Calculated properties

Q: What does r²SCAN+rVV10 with HSE06 band edges give for the Mg3Sb2(0001) (P-3m1)/PoO2(111) (Fm-3m) heterojunction?
A: The valence-band edge of Mg3Sb2 above that of PoO2 is 1.95 eV.

Q: What does r2SCAN give for SrScMg2In4 (space group R-3m)?
A: The worst-axis resistivity scaling figure of merit ρ_0 × λ is 29.5 ×10⁻¹⁶ Ω m².

Task: estimate the r2SCAN result for cadmium substituted for aluminum or gallium at the interface between AlAs and the GaAs(001) substrate (1.56×10¹⁴ atoms/cm²).
Answer: ΔE (substituting for Ga in bulk GaAs, relative to the main interface site) -0.03 eV, ΔE vs. main interface site (Ga site, GaAs atomic layer 8) -0.03 eV, energy of the Ga-site substitutional defect in the fourth atomic layer on the GaAs side, relative to the primary interface site 0.00 eV, energy difference ΔE (Ga site in the 2nd GaAs atomic plane minus main interfacial site) 0.00 eV, energy on the Al site in the first atomic layer of AlAs relative to the main interface site 0.00 eV and ΔE (substituting for Al in bulk AlAs, relative to the main interface site) 0.07 eV

Q: What does DD-RSH-CAM give for C substituting for O in m-zirconium(IV) oxide (4e site (0.43, 0.17, 0.66))?
A: The ZPL position for hole capture by a center of charge +3 is 3.22 eV, the relaxation energy E_rel (hole capture, initial charge +3) is 1.44 eV, the average phonon energy for hole capture in charge state +3 is 102 meV, the S (Huang–Rhys, lower bound) for h⁺ capture at q = +3 is 14.2, the classical activation energy for non-radiative capture of a hole by the defect with charge +3 is 0.55 eV and the PL peak position for radiative hole capture by the +3 charge state is 1.78 eV.

Q: What does r²SCAN+U give for trigonal NaCr(SeO3)2 (space group P3)?
A: The formation enthalpy is -1.5 eV per atom.

Q: What does r²SCAN+rVV10 give for P63/mmc Na3P(0001) on Cmc21 Zn2PN3(100)?
A: The work of separation is 0.98 J/m², the minimum interfacial distance is 2.27 Å and the interface dipole is -1.59 eV.

Q: What does r2SCAN give for tetragonal cesium strontium vanadium oxide Cs2SrV4O12 (space group P4/mmm)?
A: The ratio of bulk modulus to shear modulus is 2.13, the speed of longitudinal sound waves is 4.94 km s⁻¹, the transverse wave speed c_T is 2.65 km s⁻¹, the average sound speed v_avg is 2.96 km s⁻¹, the Debye temperature (Θ_D) is 333 K and the minimum lattice thermal conductivity is 0.81 W/m-K.

Task: estimate the HSE06 result for monoclinic strontium zinc fluoride SrZnF4 (space group P21/c).
Answer: computed lowest direct bandgap 7.27 eV and computed band-gap energy (incl. SOC) 7.14 eV

In experiments on BiAsO4 (tetrarooseveltite, scheelite type, I41/a), the refractive index is 2.2 (at 589 nm, mean index).
Q: What does GAM give for BiAsO4 (space group Pbcn)?
A: The relative permittivity ε_r (electronic contribution, averaged over directions) is 4.951 and the long-wavelength refractive index n_∞ averaged over polarisation directions is 2.225.

Q: What does HSE06 give for As on O's site in amorphous LaAlO3 (remark: this method missed its lab check; a learned potential made the glass)?
A: The trap level σ over sites (vertical transition +1 → 0, energies from E_v) is 0.14 eV, the trap level σ over sites (vertical transition 0 → +1, energies from E_v) is 0.26 eV, the trap level σ over sites (vertical transition 0 → -1, energies from E_v) is 0.33 eV and the trap level σ over sites (vertical transition -1 → 0, energies from E_v) is 0.22 eV.

Task: estimate the r²SCAN+rVV10 result for monoclinic rubidium potassium silver arsenide Rb3KAg2As2 (space group Pm).
Answer: As 4s electron count per atom (filled states) 1.8, occupied As 4s band center relative to the valence band maximum -9.45 eV, As 4p electron count per atom (filled states) 4.6 and occupied As 4p band center relative to the valence band maximum -0.96 eV

Task: estimate the HSE06 result for tetragonal Sn3Pb intermetallic (space group I-42d).
Answer: computed E_gap 0.0 eV

Q: What does r2SCAN give for monoclinic cesium molybdenum oxide Cs2Mo3O10 (space group C2/c)?
A: The ΔE_hull is 0.0 meV atom⁻¹, the cohesion energy is 5.33 eV per atom and the volumetric mass density is 4.05 g/cc.

Task: estimate the r2SCAN result for orthorhombic Pd6PtZn5 intermetallic (space group Immm).
Answer: interband imaginary permittivity ε″ at 3 eV 10 and interband imaginary permittivity ε″ at 5 eV 5.4

Task: estimate the r2SCAN result for the 121Sb Mössbauer spectrum of Ru2AlSb (space group Fm-3m).
Answer: antimony isomer shift referenced to InSb 2.92 mm/s and nuclear quadrupole coupling constant of antimony 0.00 mm/s

Task: estimate the r²SCAN with HSE06 band edges result for the O vacancy in monoclinic Ba5Si8O21 (space group C2/c) (8f site at (0.2, 0.39, 0.65)) (remark: further charges may be stable; The perfect crystal gains by a distortion that a defect or a carrier set off in another calculation, so it is probably unstable at 0 K, and these numbers are for the undistorted form).
Answer: zero-phonon energy for electron capture at a centre of charge +2 4.25 eV, E_rel (e⁻ capture at q = +2) 3.44 eV, mean energy of the phonons coupled to electron capture by a center of charge +2 27 meV, HR factor S, lower limit (e⁻ capture, charge state +2) 125.6 and classical electron capture barrier ΔE_b (initial charge +2) 0.05 eV

When CeRu2Si2 (I4/mmm) is measured, a = 4.19, c = 9.78 Å.
Task: estimate the HSE06 result for tetragonal cerium ruthenium silicide CeRu2Si2 (space group I4/mmm).
Answer: lattice parameter a 4.204 Å and c-axis length 9.792 Å

Task: estimate the r2SCAN result for hexagonal Hf6RhBi2 intermetallic (space group P-62m).
Answer: elastic shear modulus 63.3 GPa, Young's modulus E 162 GPa, Poisson coefficient 0.28, volumetric mass density 13.5 g/cc, modulus of hydrostatic compression 124 GPa and universal anisotropy index A^U 0.20

Q: What does HSE06 give for monoclinic K3Ta2AsSe11 (space group Cc)?
A: The computed E_gap is 2.0 eV.

Task: estimate the r2SCAN result for a (021) slab of orthorhombic hafnium zinc nitride Hf2ZnN (space group Cmcm).
Answer: workfunction 3.9 eV

Task: estimate the r²SCAN+SOC result for electrons in HfO2 (space group P42/nmc).
Answer: Seebeck coefficient α for a doping density of 1e+18/cm³ at 900 K -725 uV/K, Seebeck coefficient α for a doping density of 1e+19/cm³ at 900 K -527 uV/K, Seebeck coefficient α for a doping density of 1e+20/cm³ at 900 K -334 uV/K and Seebeck coefficient α for a doping density of 1e+21/cm³ at 900 K -174 uV/K

Task: estimate the r2SCAN result for tetragonal yttrium nickel platinum silicide Y2Ni3PtSi4 (space group P-4m2).
Answer: Pt local moment 0.12 μ_B

Task: estimate the r²SCAN with HSE06 band edges result for Sn substituting for Sb in half-Heusler ScPtSb (Δμ at the growth limit of lowest defect ΔH_f) (remark: Its formation energy is below zero at every Fermi level, so either the crystal takes up this defect in bulk, or a competing phase that would limit it isn't listed).
Answer: defect formation energy E^f for a mid-gap Fermi level -0.77 eV

Task: estimate the HSE06 result for AgZn2F6 (space group P42/mnm).
Answer: largest magnitude of the magnetisation integrated over one Ag-centred atomic sphere 0.64 μ_B